crystal; space group; theory; result; experiment
Nb₂Mo; P3̄m1; GGA-PBEsol; "DOS within ~0.2 eV of E_F 0.847 states/eV per atom; Fermi-surface average of v_F 5.587 10⁵ m/s; Voigt–Reuss–Hill shear modulus 56.64 GPa; Hill-averaged Young's modulus 156.0 GPa; c11 293.6 GPa; c12 162.3 GPa"; -
α-ThC2; C2/c; r2SCAN, for the best-conducting or the mean polarisation; E_pl of the lowest plasmon mode (best-conducting or average polarization) 3.16 eV; -
K₅ScS₄; I4̄; r2SCAN+rVV10; atomic volume 33 Å³/atom; -
Cs₂AgAuCl₆; C2/m; r2SCAN+rVV10; atomic volume 29 Å³/atom; Cs2AgAuCl6 (Fm-3m): volume 28.53 Å³/atom (diffraction)